Simulation summary

monoclinic perovskite BiMnO3 in C2/c, AFM, alternating (100) planes / HSE06 / calculated band gap E_g: 1.8 eV [experimental value: BiMnO3 (monoclinic distorted perovskite, C2/c): band gap = 0.9 eV (powder, soft X-ray emission and absorption)]
Cs2NaTlI4 in P2/m / r2SCAN+rVV10 shifted to the HSE06 gap / optical absorption edge at 1 μm⁻¹ (direct transitions only): 4.27 eV / calculated offset of the absorption onset above the band gap: 0.25 eV / optical absorption edge at 10 μm⁻¹ (direct transitions only): 4.79 eV / optical absorption coefficient for vertical transitions at a wavelength of 589 nm: 0.00 per μm / ideal solar cell efficiency η (thickness L = 0.5 μm, direct absorption): 0.0 %
Au1 C2 P1 Ta4 in P-6m2 / r²SCAN / n(Ta 5d) per atom summed over filled states: 3.9 / barycentre of the filled part of the Ta 5d band referenced to the Fermi energy: -3.86 eV / n(Au 5d) per atom summed over filled states: 9.5 / barycentre of the filled part of the Au 5d band referenced to the Fermi energy: -4.82 eV / n(C 2p) per atom summed over filled states: 3.3 / barycentre of the filled part of the C 2p band referenced to the Fermi energy: -5.18 eV
layered perovskite NaLaTiO4 / the study of doping limits (r2SCAN, against HSE06's band edges) / p-type doping limit above the VBM: 1.71 eV
Na3 Sb2 Sc1 Se6 in C2/m / r2SCAN+rVV10 / energy separation between the two highest valence bands: 0.85 eV
Remeika phase La3Ru4Sn13(100) slab, terminated by half a plane of Sn, with 2 Sn and LaRu4 beneath / r²SCAN / vacuum work function: 4.3 eV
O6 Pd1 Sb2 in P-31m / r²SCAN / calculated min. direct gap: 1.92 eV / calculated E_g (with SOC): 1.82 eV
Cu1 Mg4 in I4/m / r²SCAN / Re(ε) at 633 nm: -32 / imaginary permittivity ε″ at 633 nm: 16
Ba4 La1 O12 Ru3 in Cm / r²SCAN / energy offset ΔE to the next same-spin valence band: 0.24 eV
Fe4HfSi3 in P4/mmm / PBEsol+DMFT / largest local d moment surviving at long times in the paramagnet: 0.135 μB / instantaneous d-shell moment (maximum over sites): 1.602 μB / quasiparticle mass renormalisation: 1.365
B4 Co11 Gd3 in P6/mmm / r²SCAN / normalized volume derivative of the magnetic moment, (V/M)(dM/dV): 0.44 / bulk modulus: 178 GPa
CuBiSbAs in P4/mmm, (001) surface / the study of adsorption in HSE06+D4 (starting from r2SCAN's structures) (remark: on one of two sides that nearly tie) / hydrogen adsorption energy E_ads at the HSE06-D4 level: 0.67 eV